Computed values

## rubidium silver carbide (RbAgC2) (space group P4_2/mmc)
GGA-PBEsol results
calculated band gap: 2.41 eV

## lanthanum beryllium germanide (LaBeGe) (space group P6_3/mmc)
r²SCAN results
largest atomic moment: 0.17 μB
magnetisation: 0.10 T
size of the spin polarisation at Fermi level: 30 %

## La2N2Se (space group C2/c), at 300 K
r²SCAN results
median free path (heat carriers): 22 nm
median speed (heat carriers): 2.4 km/s
median lifetime (heat carriers): 8.2 ps

## CrFeIr (space group P-6m2)
r²SCAN results
formation energy: -0.10 eV per atom

## magnesium iridium nickel carbide (MgIrNi2C) (space group P4/mmm)
HSE results
calculated band gap: 0.00 eV

## K2NiF4-type Ba2SnO4
rev-vdW-DF2 results
volume: 16.5 Å³ per atom
lab value: volume = 16.17 Å³/atom (diffraction)

## DyZr3N2 (space group R-3m)
r²SCAN results
volume: 17.0 Å³ per atom

## CoGaSe3 (space group P1)
r2SCAN+rVV10 results
density: 5.52 g/cm³
energy above competing phases: 42 meV/atom
cohesive energy: 3.71 eV/atom
states at Fermi level: 0.08 per eV per atom

## a-SiO2/a-HfO2 heterostructure with a ternary oxide interlayer of 75 cation% Nb and 25 cation% V
r²SCAN results
remark: a learned potential made the glass
threshold shift: -0.336 V
added thickness: 3.45 Å
energy per cation from its crystalline oxide: 0.009 eV

## scandium gallium oxide (Sc3GaO) (space group Cmcm)
r²SCAN results
remark: metallic, and in good metals electrons carry most of the heat
bulk over shear modulus: 1.41
longitudinal sound speed: 6.89 km/s
transverse sound speed: 4.16 km/s
mean sound speed: 4.60 km/s
Debye temperature: 536 K
minimum lattice thermal conductivity: 1.3 W/(m K)

## intermetallic HfIr6Ga5 (space group Immm)
r²SCAN results
plasma frequency: 4.63 eV
rms Fermi velocity: 6.73 ×10⁵ m/s
resistivity times mean free path: 16.0 ×10⁻¹⁶ Ω m²
lowest plasma frequency: 3.28 eV
highest plasma frequency: 6.30 eV
resistivity times mean free path along best axis: 8.75 ×10⁻¹⁶ Ω m²

## Hf4GaC2Bi (space group P-6m2)
r²SCAN results
field gradient Vzz (Bi): -44.6 ×10²¹ V/m²
field gradient's asymmetry (Bi): 0.00
quadrupole coupling size (Bi): 455 MHz
highest NQR line (Bi): 75.8 MHz